Computed values

Crystal & Space group & System & Method & Remark & Result & experiment \\
\hline
barium calcium silicide BaCaSi & Pnma & at 600 K & r²SCAN & - & force from third-order IFCs as % of that from second-order IFCs at classical thermal displacements 27; percent 4-phonon contribution to τ⁻¹ of heat-carrying phonons 16; coherence contribution to lattice thermal conductivity in percent 15 & - \\
tetragonal arsenic pentoxide & - & N substitutional on O, site 8b at 0.02 0.76 0.67 & r²SCAN with HSE06 band edges & - & unpaired electron number in the q = +3 state 0.00; unpaired electron number in the q = 0 state 1; unpaired electron number in the q = -1 state 0.00 & - \\
MnCo2Al intermetallic & Fm-3m & (110) surface plane, 9.9 Å film & HSE & - & theoretical band-gap energy 0.00 eV & - \\
FeNbSe2 & P21/c & - & r²SCAN+rVV10 & - & log-log slope of magnetic moment versus volume 0.41; B 33.5 GPa & - \\
scandium telluride Sc3Te4 & C2/m & - & HSE & doubtful: it includes the strain energy of another functional's geometry & formation energy -1.45 eV atom⁻¹ & - \\
LaYPt2 intermetallic & Amm2 & - & r²SCAN & - & average imaginary part of the interband relative permittivity (800–2500 nm) 26 & - \\
olivine-type LiMgAsO4 & - & at 300 K & r²SCAN & - & median mean free path Λ of thermal energy carriers 23 nm; median phonon group velocity (heat-carrying modes) 3.6 km/s; median phonon lifetime (heat-carrying modes) 5.4 ps & - \\
Si in place of Ga at the interface of Pd(001) on GaAs(001) & - & 1.56×10¹⁴ per cm² & r²SCAN & a lone dopant may differ; an idealized interface; this method failed its lab check on Si and Ge & n-type Schottky barrier Φ_Bn 0.46 eV; valence-band Schottky barrier 0.50 eV & - \\
Cu2 Gd1 La1 O2 Se2 & P4mm & - & r²SCAN & - & electron density-of-states effective mass 0.35 mₑ; N_C (300 K) 5.2e+18 cm^-3; E(next same-spin CB) − E(lowest CB) 0.12 eV; hole effective mass m_p* 0.87 mₑ; density of states effective mass of holes 2.1 mₑ; effective valence band density of states (300 K) 7.6e+19 cm^-3 & - \\
lead zirconate & P4mm & mobile holes (h⁺) & r²SCAN+SOC & - & thermopower at 600 K for a doping level of 1e+18 cm⁻³ 604 μV K⁻¹; thermopower at 600 K for a doping level of 1e+19 cm⁻³ 406 μV K⁻¹; thermopower at 600 K for a doping level of 1e+20 cm⁻³ 217 μV K⁻¹; thermopower at 600 K for a doping level of 1e+21 cm⁻³ 95 μV K⁻¹ & - \\
tantalum niobium vanadium nitride Ta2NbVN4 & P-6m2 & Mo substitutional on vanadium, 1 in 4 & BEEF-vdW & - & ΔE_sub 1.26 eV & - \\
barium cadmium gallium oxide BaCdGa4O8 & Imm2 & - & r²SCANh & - & atomic volume 13.6 Å^3/atom & - \\
Li1 N1 Np1 Se1 & R-3m & - & r²SCAN & - & atomic volume 17.4 Å^3/atom & - \\
Sb2 Si1 Y4 & I-42d & - & r²SCAN+rVV10 & - & principal component of the electric field gradient at the silicon site 2.83 ×10²¹ V/m²; silicon electric field gradient (EFG) asymmetry parameter 0.00 & - \\
double perovskite BYNO & - & - & HSE & - & theoretical direct band gap 4.50 eV; theoretical electronic band gap E_g with SOC included 4.48 eV & band gap 3.8 eV (powder, diffuse reflectance) \\
VCo2Pb intermetallic & I4/mmm & on the lattice of VCo2Ge & HSE12s & - & theoretical band-gap energy 0.00 eV & - \\
C1 F1 N1 S1 Sn1 & Pnma & mobile holes (h⁺) & r²SCAN+SOC & - & thermopower at 900 K for a doping level of 1e+18 cm⁻³ 743 μV K⁻¹; thermopower at 900 K for a doping level of 1e+19 cm⁻³ 545 μV K⁻¹; thermopower at 900 K for a doping level of 1e+20 cm⁻³ 348 μV K⁻¹; thermopower at 900 K for a doping level of 1e+21 cm⁻³ 158 μV K⁻¹ & - \\
Mg4PtAg2 intermetallic & R-3m & - & r²SCAN & - & atomic volume 19.0 Å^3/atom & - \\
sodium calcium aluminum phosphide Na3Ca3AlP4 & P63mc & - & r²SCAN shifted to the HSE06 gap & - & refractive index perpendicular to the c axis at 589 nm 2.85; real part of the refractive index for E ∥ c at 589 nm 2.90 & - \\
C3 Lu1 Mn1 V1 Y1 & Cm & (20-1) surface plane & r²SCAN & - & E_surf 2.09 J/m2 & - \\
Sr2PdGa3Ge4 & P-4m2 & - & r²SCAN & - & real part of the dielectric constant at a wavelength of 633 nm -0.43; imaginary relative permittivity (2nk) at 633 nm 21 & - \\
beryllium platinum sulfide Be2PtS3 & P-4m2 & - & HSE & - & theoretical band-gap energy 2.45 eV & - \\
amorphous Ge33.33O66.67 & - & Si substitutional on Ge, mean over sites & HSE & this method failed its lab check; a learned potential made the glass; only 3 of 6 sites gave a value; often metastable; the carrier often lies away from the defect & trap level E_t − E_v (0/-) 5.42 eV; trap depth E_c − E_t (0/-) -0.26 eV & - \\
Zr3VPd12 intermetallic & P4/mmm & - & r²SCAN & - & total magnetic moment per atom 0.12 Bohr magnetons per atom & - \\